formula	space group	system	method	remark	result	expt.
W-Ir-Ni compound W2IrNi	No. 123	-	GGA-PBEsol	-	minimum optical phonon frequency ω_min at the Γ point (imaginary modes negative) 111.3 cm^-1; coefficient of linear expansion at 300 K averaged over the three principal axes 6.701 ppm/°C; Grüneisen parameter at 300 K 2.203; C_p at 300 K 98.84 J/(mol K); entropy at 298.15 K 141.08 J/(mol K)	-
Cr-Ir compound CrIr7	No. 225	(111)-plane biaxial strain: +1.5%	PBEsol+DMFT	-	Sommerfeld coefficient γ 33.640 mJ/(mol K²)	-
AgFe(CO3)2	No. 148	-	r2SCAN+U	-	Cv (T = 50 K) 31 J/(mol K); Cv (T = 100 K) 76 J/(mol K); Cv (T = 200 K) 128 J/(mol K); Cv (T = 298 K) 158 J/(mol K); Cv (T = 600 K) 208 J/(mol K); Cv (T = 1000 K) 231 J/(mol K)	-
Cr-Co-Ni compound CrCoNi2	No. 59	-	r²SCAN	-	convex hull distance ΔE_hull 96 meV atom⁻¹; atomisation energy per atom 4.30 eV per atom; DOS at the Fermi level 0.90 per eV per atom; unenhanced Sommerfeld coefficient γ 8.48 mJ/(mol K²); ρ 8.63 g/cm³	-
amorphous Hf79Ti21 oxide	-	-	r2SCAN+rVV10	a learned potential made the glass	vibrational entropy S_vib at 300 K 2.36 k_B per atom; zero-point vibrational energy 69.2 meV atom⁻¹	-
Ti6InSb (titanium indium antimonide)	No. 200	-	r²SCAN	-	convex hull distance ΔE_hull 1 meV atom⁻¹; atomisation energy per atom 4.45 eV per atom; DOS at the Fermi level 0.67 per eV per atom; unenhanced Sommerfeld coefficient γ 12.64 mJ/(mol K²); ρ 5.96 g/cm³; ΔH_f (incl. SOC) -0.319 eV per atom	-
marcasite-type RuSb2	-	-	r²SCAN	-	average atomic volume at 300 K 21.66 Å^3/atom; mass density at 300 K 8.81 g/cm³; bulk modulus K_0 in the static approximation 124 GPa; inverse compressibility at 0 K 122 GPa; inverse compressibility at 300 K 120 GPa; heat capacity at constant pressure (T = 300 K) 71.7 J/(mol K)	volume = 21.05 Å³/atom (diffraction), density = 9.063 g/cm³ (loellingite, 298 K)
MoPt2-type VPt2	No. 71	-	r²SCAN	-	convex hull distance ΔE_hull 0.0 meV atom⁻¹; atomisation energy per atom 5.96 eV per atom; DOS at the Fermi level 0.55 per eV per atom; unenhanced Sommerfeld coefficient γ 3.87 mJ/(mol K²); ρ 16.79 g/cm³; ΔH_f (incl. SOC) -0.598 eV per atom	formation enthalpy = -111.6 kJ/mol (direct synthesis calorimetry at 1473 K)
Zn-Al-Sn compound ZnAlSn	No. 129	-	r²SCAN	-	convex hull distance ΔE_hull 139 meV atom⁻¹; atomisation energy per atom 2.64 eV per atom; DOS at the Fermi level 0.39 per eV per atom; unenhanced Sommerfeld coefficient γ 2.73 mJ/(mol K²); ρ 6.01 g/cm³; ΔH_f (incl. SOC) 0.141 eV per atom	-
Rb3SnSb3 (rubidium tin antimonide)	No. 8	-	r2SCAN+rVV10	-	convex hull distance ΔE_hull 19 meV atom⁻¹; atomisation energy per atom 2.54 eV per atom; DOS at the Fermi level 0.017 per eV per atom; unenhanced Sommerfeld coefficient γ 0.28 mJ/(mol K²); ρ 4.35 g/cm³; ΔH_f (incl. SOC) -0.492 eV per atom	-
Sr2Pd3AgSn4	P-4m2	-	r²SCAN	-	convex hull distance ΔE_hull 12 meV atom⁻¹; atomisation energy per atom 3.83 eV per atom; DOS at the Fermi level 0.44 per eV per atom; unenhanced Sommerfeld coefficient γ 10.4 mJ/(mol K²); ρ 7.55 g/cm³; ΔH_f (incl. SOC) -0.644 eV per atom	-
Ni-Pt-Cu compound Ni2Pt8Cu	No. 12	-	r²SCAN	-	convex hull distance ΔE_hull 26 meV atom⁻¹; atomisation energy per atom 5.43 eV per atom; DOS at the Fermi level 0.85 per eV per atom; unenhanced Sommerfeld coefficient γ 22.0 mJ/(mol K²); ρ 18.4 g/cm³; ΔH_f (incl. SOC) -0.085 eV per atom	-
SrZrTeO6	No. 163	-	r²SCAN	-	phonon contribution to the entropy (T = 50 K) 16.2 J/(mol K); phonon contribution to the entropy (T = 100 K) 50.4 J/(mol K); phonon contribution to the entropy (T = 200 K) 120.6 J/(mol K); phonon contribution to the entropy (T = 298 K) 181.8 J/(mol K); phonon contribution to the entropy (T = 600 K) 315.0 J/(mol K); phonon contribution to the entropy (T = 1000 K) 423.9 J/(mol K)	-
rhombohedral BaTiO3	No. 160	-	PET-OMAD-S (machine-learned potential)	-	minimum optical phonon frequency ω_min at the Γ point (imaginary modes negative) 164.3 cm^-1; coefficient of linear expansion at 300 K averaged over the three principal axes 8.010 ppm/°C; linear thermal expansivity normal to the c-axis at 300 K 9.416 ppm/°C; CTE ∥ c at 300 K 5.198 ppm/°C; Grüneisen parameter at 300 K 1.037; C_p at 300 K 102.50 J/(mol K)	BaTiO3 (P4mm): linear thermal expansion coefficient = 6.2 10⁻⁶/K (single crystal, along c, 277 to 293 K), heat capacity = 102.5 J/(mol K) (298 K); BaTiO3 (perovskite, P4mm): linear thermal expansion coefficient = 10 10⁻⁶/K (300 to 700 K); BaTiO3 (tetragonal perovskite, P4mm): Grüneisen parameter = 1 (293 K); BaTiO3 (tetragonal, P4mm): linear thermal expansion coefficient = 15.7 10⁻⁶/K (single crystal, in the basal plane, 293 K)
Ta3Ni2	I4/mmm	-	r2SCAN, harmonic	-	first phonon band gap edge ratio from r2SCAN (upper/lower, 1 when there is no gap) 1; zero-point energy (r2SCAN) 27.6 meV atom⁻¹; r²SCAN-calculated S_vib at 298 K 178.0 J/(mol K)	-
ErV2	P6/mmm	-	PBEsol+DMFT	-	Sommerfeld coefficient γ 10.383 mJ/(mol K²)	-
Zn-Ga-Al compound Zn4Ga7Al	No. 164	-	r²SCAN	-	convex hull distance ΔE_hull 94 meV atom⁻¹; atomisation energy per atom 2.35 eV per atom; DOS at the Fermi level 0.31 per eV per atom; unenhanced Sommerfeld coefficient γ 8.8 mJ/(mol K²); ρ 6.41 g/cm³	-
C4H8BNaO4	No. 15	-	r2SCAN+rVV10	-	Cv (T = 50 K) 40 J/(mol K); Cv (T = 100 K) 79 J/(mol K); Cv (T = 200 K) 124 J/(mol K); Cv (T = 298 K) 167 J/(mol K); Cv (T = 600 K) 277 J/(mol K); Cv (T = 1000 K) 351 J/(mol K)	-
KCrO2	R-3m	-	r2SCAN+U	-	Cv (T = 50 K) 7.2 J/(mol K); Cv (T = 100 K) 28.0 J/(mol K); Cv (T = 200 K) 61.6 J/(mol K); Cv (T = 298 K) 78.4 J/(mol K); Cv (T = 600 K) 93.6 J/(mol K); Cv (T = 1000 K) 97.6 J/(mol K)	-
AuZn4Ga	Imma	-	r²SCAN	-	convex hull distance ΔE_hull 54 meV atom⁻¹; atomisation energy per atom 2.09 eV per atom; DOS at the Fermi level 0.25 per eV per atom; unenhanced Sommerfeld coefficient γ 3.48 mJ/(mol K²); ρ 9.46 g/cm³; ΔH_f (incl. SOC) -0.072 eV per atom	-
Ti5Pd5Cu2	C2/m	-	r²SCAN	-	convex hull distance ΔE_hull 61 meV atom⁻¹; atomisation energy per atom 4.76 eV per atom; DOS at the Fermi level 0.58 per eV per atom; unenhanced Sommerfeld coefficient γ 16.3 mJ/(mol K²); ρ 8.36 g/cm³	-
Tb5GeTe4	No. 87	-	r2SCAN+rVV10, harmonic, at constant volume	-	harmonic phonon specific heat C_ph at 298 K using the r2SCAN functional 243 J/(mol K)	-
AuPd2In	P4/mmm	-	GGA-PBEsol	-	minimum optical phonon frequency ω_min at the Γ point (imaginary modes negative) 100.7 cm^-1; coefficient of linear expansion at 300 K averaged over the three principal axes 12.55 ppm/°C; Grüneisen parameter at 300 K 2.545; C_p at 300 K 100.00 J/(mol K); entropy at 298.15 K 160.64 J/(mol K)	-
Nb3Ge (niobium germanide)	No. 86	-	r²SCAN	-	convex hull distance ΔE_hull 7 meV atom⁻¹; atomisation energy per atom 6.17 eV per atom; DOS at the Fermi level 0.60 per eV per atom; unenhanced Sommerfeld coefficient γ 5.68 mJ/(mol K²); ρ 8.34 g/cm³	Nb3Ge (A15, Pm-3n): Sommerfeld coefficient = 30 mJ/(mol K²); Nb3Ge (β-W type, Pm-3n): density = 8.47 g/cm³ (X-ray density)
Mo-Rh-Pt compound Mo2RhPt	No. 65	+2.25% [100]/[010] shear strain	PBEsol+DMFT	-	Sommerfeld coefficient γ 8.484 mJ/(mol K²)	-
Cu2Ag5	I4/mmm	-	r²SCAN	-	convex hull distance ΔE_hull 45 meV atom⁻¹; atomisation energy per atom 3.12 eV per atom; DOS at the Fermi level 0.27 per eV per atom; unenhanced Sommerfeld coefficient γ 4.48 mJ/(mol K²); ρ 10.12 g/cm³	-
Ti2AlC MAX phase	P63/mmc	-	PBEsol+DMFT	-	Sommerfeld coefficient γ 3.308 mJ/(mol K²)	Sommerfeld coefficient = 4.6 mJ/(mol K²) (MAX phase, low-temperature heat capacity)
Li2HgI4	P-42m	-	GGA-PBEsol	-	minimum optical phonon frequency ω_min at the Γ point (imaginary modes negative) 31.94 cm^-1; average electronic part of the relative permittivity 4.534; coefficient of linear expansion at 300 K averaged over the three principal axes 28.12 ppm/°C; Grüneisen parameter at 300 K 0.916; C_p at 300 K 169.96 J/(mol K); entropy at 298.15 K 340.69 J/(mol K)	-
CaLaIrRuSn2	No. 25	-	PBEsol+DMFT	-	Sommerfeld coefficient γ 9.690 mJ/(mol K²)	-
Ta2HfVN4	P4mm	on the lattice of Ta2NbVN4	PBEsol+DMFT	-	Sommerfeld coefficient γ 12.480 mJ/(mol K²)	-
Pt-Au compound PtAu3	No. 123	-	GGA-PBEsol	-	minimum optical phonon frequency ω_min at the Γ point (imaginary modes negative) 61.89 cm^-1; coefficient of linear expansion at 300 K averaged over the three principal axes 12.30 ppm/°C; Grüneisen parameter at 300 K 2.943; C_p at 300 K 102.04 J/(mol K); entropy at 298.15 K 181.96 J/(mol K)	-
Ta-Nb-Mo compound TaNb3Mo	No. 8	-	r²SCAN	-	convex hull distance ΔE_hull 38 meV atom⁻¹; atomisation energy per atom 6.62 eV per atom; DOS at the Fermi level 1.07 per eV per atom; unenhanced Sommerfeld coefficient γ 12.65 mJ/(mol K²); ρ 10.56 g/cm³; ΔH_f (incl. SOC) -0.045 eV per atom	-